{"formula": "Bi3Se4", "sg": "R-3m", "xc": "rVV10", "volume [Å³ per atom]": 30.2, "lab value": "volume = 29.67 Å³/atom (diffraction)"}
{"formula": "Ga4 In1 Pt3 Y2", "sg": "P-4m2", "xc": "r²SCAN", "mean Bader charge (Y) [e]": 1.81, "mean Bader charge (Pt) [e]": -1.58, "mean Bader charge (In) [e]": 0.22, "mean Bader charge (Ga) [e]": 0.23}
{"formula": "Tm4O4(BO3)Cl", "sg": "P21/c", "case": "self-trapped electron", "xc": "r²SCAN", "remark": "the carrier may be free", "trapping energy [eV]": 0.82, "level below conduction band [eV]": 2.05, "distortion energy [eV]": 1.23, "hopping barrier [eV]": 0.27}
{"formula": "Ti2Ru3As2", "sg": "R3m", "case": "holes", "xc": "HSE06 + spin-orbit coupling", "Seebeck coefficient at 900 K (doping 1e+18 per cm³) [μV/K]": 473, "Seebeck coefficient at 900 K (doping 1e+19 per cm³) [μV/K]": 441, "Seebeck coefficient at 900 K (doping 1e+20 per cm³) [μV/K]": 255, "Seebeck coefficient at 900 K (doping 1e+21 per cm³) [μV/K]": 103}
{"formula": "As1 Ba1 Mg1 P1 Sr1", "sg": "Cmc21", "xc": "r2SCAN+rVV10", "gap slope with pressure [meV/GPa]": -22.1, "theoretical gap slope with log volume [eV]": 0.95, "theoretical least direct gap slope with log volume [eV]": 1.54, "hydrostatic bulk modulus [GPa]": 43.1}
{"formula": "F1 Mg1 Na1 O4 S1", "sg": "C2/c", "xc": "r²SCAN", "elastic constant (C46) [GPa]": 6.8}
{"formula": "I1 O6 Pb1 Y1", "sg": "P-31c", "xc": "r²SCAN", "electron density of states mass [m_e]": 0.70, "effective density of conduction states at 300 K [per cm³]": 1.5e+19, "distance to the next conduction band [eV]": 0.74, "hole mass [m_e]": 0.71, "hole density of states mass [m_e]": 0.69, "effective density of valence states at 300 K [per cm³]": 1.4e+19}
{"formula": "interface between YNi3 and AlP(001)", "xc": "r²SCAN", "interface energy [J/m²]": 0.16}
{"formula": "Bi2 Ti4 V1", "sg": "I4/mcm", "xc": "r²SCAN", "reflectance (450 nm) [%]": 51, "reflectance (550 nm) [%]": 54, "reflectance (633 nm) [%]": 54, "reflectance (650 nm) [%]": 55}
{"formula": "copper(I) sulfate", "sg": "C2/c", "xc": "r2SCAN + spin-orbit coupling", "valence spin splitting [meV]": 0.00, "valence spin splitting coefficient α [eV Å]": 0.00, "conduction spin splitting [meV]": 0.00, "conduction spin splitting coefficient α [eV Å]": 0.00}
{"formula": "Cu2 Te1 Y2", "sg": "P-6m2", "xc": "r²SCAN", "superconducting gap [meV]": 0.039, "London penetration depth [nm]": 71, "coherence length [nm]": 1500, "Sommerfeld coefficient with phonon enhancement [mJ/(K² mol of formula units)]": 10, "states of both spins at Fermi level [per eV per atom]": 0.62, "plasma energy [eV]": 3.3}
{"formula": "C18H32N8O2", "sg": "P-1", "xc": "r2SCAN+rVV10 shifted to the HSE06 gap", "refractive index at 589 nm (at 48° from b)": 1.53, "refractive index at 589 nm (at 37° from c)": 1.78, "refractive index at 589 nm (at 33° from a)": 1.82}
{"formula": "hexagonal CrH", "sg": "P63/mmc", "xc": "OFR2", "isotropic shear modulus [GPa]": 165, "isotropic Young's modulus [GPa]": 410, "isotropic Poisson's ratio": 0.247, "elastic constant C11 [GPa]": 458, "elastic constant C12 [GPa]": 188, "elastic constant C13 [GPa]": 160}
{"formula": "CaNiP2O7", "sg": "P21/c", "xc": "r2SCAN+U", "nearest neighbours (P–O) [Å]": 1.51, "nearest neighbours (Ni–O) [Å]": 2.03, "nearest neighbours (Ca–O) [Å]": 2.29}
{"formula": "orthorhombic perovskite scandium aluminate(100) surface", "case": "outermost layer 2 O, subsurface Sc, from the bulk band edges", "xc": "r²SCAN", "surface electron affinity [eV]": 1.86}
{"formula": "Y(0001)/GaTe monolayer junction", "xc": "r2SCAN+rVV10 with HSE06 band edges", "remark": "the sheet didn't stay whole; this method failed a lab check: a barrier's change between two contacts, against spectra", "electron barrier [eV]": 1.01, "hole barrier [eV]": 1.12}
{"formula": "La2 O5 Sr2", "sg": "Cmcm", "xc": "PBE0", "theoretical band gap [eV]": 5.27}
{"formula": "orthorhombic zirconium(IV) nitride", "xc": "HSE", "theoretical smallest direct gap [eV]": 2.027, "lab value": "Zr3N4 (cubic Th3P4 type, I-43d): band gap = 1.6 eV (direct; spectroscopy combined with theory, soft X-ray spectroscopy)"}
{"formula": "LaBiO3", "sg": "R3c", "xc": "HSE", "theoretical band gap [eV]": 4.48}
{"formula": "Fe2Co", "sg": "P-3m1", "xc": "GGA-PBEsol", "formation energy [eV per atom]": -0.03}
{"formula": "Hf3 O8 Ti1(-112) surface", "sg": "P-1", "xc": "r²SCAN", "surface energy [J/m²]": 1.12}
{"formula": "Bi1 O12 Pa3 Tl4", "sg": "Im-3m", "xc": "r²SCAN", "distance to the next valence band [eV]": 0.00}
{"formula": "As3 Hf1 O16 Sc3 Si1", "sg": "P-4m2", "xc": "r²SCAN", "density [g/cm³]": 5.02, "energy above competing phases [meV/atom]": 20, "cohesive energy [eV/atom]": 5.91}
{"formula": "C10H12Nd2O14", "sg": "P-1", "xc": "r2SCAN+rVV10 and r2SCAN", "strongest infrared line [cm-1]": 3387, "strongest infrared line's intensity [km/mol]": 3594, "total infrared intensity [km/mol]": 21332, "highest polar longitudinal frequency [cm-1]": 3485}
{"formula": "CaPd6Ag6", "sg": "Immm", "xc": "r²SCAN", "resistivity times mean free path along worst axis [×10⁻¹⁶ Ω m²]": 18.8}
{"formula": "Ge1 Sb2 Te1 Tl4", "sg": "I-42m", "xc": "PET-MAD-S 1.6 (machine-learned potential)", "shear modulus (Hill average) [GPa]": 13.98, "Young's modulus (Hill average) [GPa]": 37.52, "elastic constant C11 [GPa]": 50.00, "elastic constant C12 [GPa]": 33.27, "elastic constant C13 [GPa]": 34.28, "elastic constant C33 [GPa]": 51.45}
{"formula": "C6H4N2O4", "sg": "P21/c", "xc": "r2SCAN+rVV10", "energy above hull [meV/atom]": 597, "cohesive energy [eV/atom]": 4.89, "density [g/cm³]": 1.76}
{"formula": "PZT 60/40", "sg": "Cm", "xc": "r²SCAN", "electronic permittivity": 5.87, "ionic permittivity": 90.7, "refractive index": 2.42, "birefringence": 0.106, "reflectance below the gap": 0.173, "electronic polarisability [Å³ per formula unit]": 51.2, "lab value": "PbZr0.6Ti0.4O3 (alloy, R3m): refractive index = 2.45 (film, at 800 nm, ellipsometry)"}
{"formula": "rock-salt PrN", "sg": "Fm-3m", "xc": "r2SCAN + spin-orbit coupling", "remark": "The undoped crystal's own electrons and holes change the coefficient by 10 μV/K or more up to 10¹⁹ per cm³ at 300 K, up to 10²⁰ at 600 K and up to 10²⁰ at 900 K, and the second set's often at heavier doping and lower temperature too. Those values, of which some even have their sign reversed, hang on the gap, and on giving electrons and holes the same relaxation time. r2SCAN usually makes a gap too narrow. In the DFT code and without spin-orbit coupling, HSE06 gives these bands a gap of 0.54 eV", "undoped Seebeck coefficient (300 K) [μV/K]": -76, "undoped Seebeck coefficient (600 K) [μV/K]": -43, "undoped Seebeck coefficient (900 K) [μV/K]": -26}
{"formula": "zinc blende aluminum phosphide", "xc": "GGA-PBEsol", "mean electron effective mass [electron masses]": 0.32}
{"formula": "GdGa0.25Sc0.75O3", "sg": "Pnma", "case": "random alloy", "xc": "r²SCAN", "mean nearest neighbour distances (Ga–O) [Å]": 2.02, "mean nearest neighbour distances (Sc–O) [Å]": 2.09}
{"formula": "C1 Sb2 Sc1 Y3", "sg": "Immm", "xc": "r²SCAN", "volume [Å³ per atom]": 24.2}